[HSE06] ZnThTeO₆ [P312, #149]: calculated band gap = 4.76 eV
[HSE06@PBE] rock-salt SrTe [Fm-3m], +3.6% biaxial strain in the (111) plane, other dimensions held: calculated band gap = 2.46 eV [experiment: unstrained SrTe (Fm-3m): smallest direct gap = 3.6 eV (optical spectroscopy)]
[HSE06] ThSnF₈ [P4bm, #100]: calculated band gap = 4.18 eV
[HSE06@PBE] AlBN₂(010) surface [Cm, #8], 6.7 Å slab: calculated band gap = 3.36 eV
[HSE06] KNbCl₆ [P2₁, #4]: calculated band gap = 3.29 eV
[HSE06] Ge₃Si [P-4m2, #115]: calculated band gap = 0.97 eV
[HSE06@PBE] Cs₂NaYCl₆ [Fm-3m, #225], fixed Cs₂NaLaCl₆ cell: calculated band gap = 6.65 eV
[evGW0] BaP₂O₆ [P2₁2₁2₁, #19]: calculated band gap = 9.36 eV
[r2SCAN+rVV10] CdInAlTe₄ [I-4, #82]: calculated band gap = 1.71 eV
[PBE0] ScGe₂SbTe₅ [P3m1, #156]: calculated band gap = 1.29 eV
[QSGW] LiAlO₂ [P6₃mc, #186]: calculated band gap = 11.53 eV
[HSE06] Tl₂ThSn₂Te₅ [C2/m, #12]: calculated band gap = 0.98 eV
[HSE06] wurtzite AlN [P6₃mc, #186], ε_biax = +2% in the (0001) plane: calculated band gap = 5.05 eV [experiment: unstrained AlN (wurtzite, P63mc): band gap = 6.2 eV (300 K, direct)]
[HSE06] BaCa2I6 [P-31m]: calculated band gap = 4.86 eV
[LDA] V7W3Si6 [P-62m]: calculated band gap = 0.00 eV
[HSE06@PBE] cubic Na₃Sb [Fm-3m, #225]: calculated band gap = 1.09 eV [experiment: Na3Sb (hexagonal, Na3As type, P63/mmc): band gap = 1.1 eV (n-type)]
[GGA-PBEsol] CsHgSiTe₃ [C2/m, #12]: calculated band gap = 0.73 eV
[r2SCAN+rVV10] CsAlI₄ [I4₁/amd, #141]: calculated band gap = 3.77 eV
[r²SCAN] CoCu [P4/mmm, #123]: calculated band gap = 0.00 eV
[HSE06] Sc₃BN₄ [Pm, #6], at 3 GPa: calculated band gap = 1.75 eV
[DD-RSH-CAM with spin-orbit coupling] CsICl₂ [R-3m, #166]: calculated band gap = 4.60 eV
[HSE06] Li₂TiGeO₅ [P4/nmm, #129]: calculated band gap = 5.56 eV
[r²SCAN] Ti₃ReC₄ [R-3m, #166]: calculated band gap = 0.00 eV
[GGA-PBE] NbRuPtAl [P4mm, #99]: calculated band gap = 0.00 eV